r2SCAN+rVV10 run on amorphous Ta39Nb31Hf18Ge12 oxide (remark: a learned potential made the glass) finished: density = 6.241 g/cm³, Young's modulus = 86.199 GPa, mean coordination of the cations = 5.536, mean bond length = 1.968 Å, formation energy = -2.925 eV/atom
DFT (r2SCAN) run on monoclinic Ga2Si4Sr3 [C2/m] finished: elastic constant (C11) = 73.4 GPa, elastic constant (C12) = 46.8 GPa, elastic constant (C13) = 21.8 GPa, elastic constant (C22) = 129 GPa, elastic constant (C23) = 25.1 GPa, elastic constant (C33) = 109 GPa
hybrid DFT (HSE06) run on monoclinic ErNa3O8P2 [C2/m] (remark: 4f levels left out) finished: calculated band gap = 6.7 eV
r2SCAN+rVV10 run on orthorhombic LaTe3 (lanthanum tritelluride) [Cmcm], (010) face, outermost layer 2 Te, subsurface La finished: work function = 5.2 eV; vs experimental value: LaTe3 (Cmcm): work function 4.7 eV (film, 20 nm, (010) face, Kelvin probe force microscopy immediately after exfoliation)
DFT (r2SCAN) run on orthorhombic Au2ScSn [Cmcm] finished: states at the Fermi level = 0.27 per eV per atom
DFT-PBEsol run on trigonal Ir2MgSn2 [P-3m1] finished: elastic constant C33 = 295.1 GPa, elastic constant C44 = 56.95 GPa, Poisson's ratio (Hill average) = 0.316, longitudinal speed of sound in a polycrystal = 4.345 km/s, transverse speed of sound in a polycrystal = 2.252 km/s, elastic Debye temperature = 283.1 K
r2SCAN shifted to the HSE06 gap run on monoclinic Cs2H5N [Cm] finished: refractive index at long wavelengths = 1.63, electronic permittivity = 2.65, refractive index at 589 nm = 1.67, birefringence at long wavelengths = 0.017, birefringence at 589 nm = 0.017, Abbe number = 19
r2SCAN+rVV10 run on IrCo3Te8 [C2/m] finished: density of states within about 0.4 eV of the Fermi level = 0.518 states/eV per atom
r2SCAN with HSE06 band edges run on amorphous HfSiO4 covered by crystalline TiN, interfacial oxygen 4.5 nm⁻² (remark: a learned potential made the glass; doubtful) finished: hole barrier = 3.336 eV
DFT (r2SCAN) run on monoclinic Cu4FeGe2S7 [C2], (100) face, outermost layer CuS, subsurface CuS and GeS finished: moment within spheres of topmost atoms (Fe) = 3.21 μB
DFT (r2SCAN) run on orthorhombic Mo3V3W2 [Immm] finished: field gradient Vzz (W) = 4.58 ×10²¹ V/m², field gradient's asymmetry (W) = 0.44
DFT (r2SCAN) run on monoclinic Cl2F4IrRb2 [C2/m] finished: quadrupole coupling size (Cl) = 42.2 MHz, highest NQR line (Cl) = 21.1 MHz, field gradient Vzz (F) = 16.9 ×10²¹ V/m², field gradient's asymmetry (F) = 0.43
hybrid DFT (HSE06) run on trigonal C2K2Pt [P-3m1] finished: calculated band gap = 1.6 eV
r2SCAN+rVV10 run on monoclinic Na3Sn2Te6U [C2/m] finished: energy of formation = -0.8 eV/atom
r2SCAN + spin-orbit coupling run on monoclinic Al7InN8 [Cm], electron transport finished: Seebeck coefficient at 600 K (doping 1e+18 per cm³) = -428 μV/K, Seebeck coefficient at 600 K (doping 1e+19 per cm³) = -235 μV/K, Seebeck coefficient at 600 K (doping 1e+20 per cm³) = -83 μV/K
DFT (r2SCAN) run on Eu3NbO6 [P21/c], (10-1) surface, ending in O over O and O finished: surface energy = 1.0 J/m2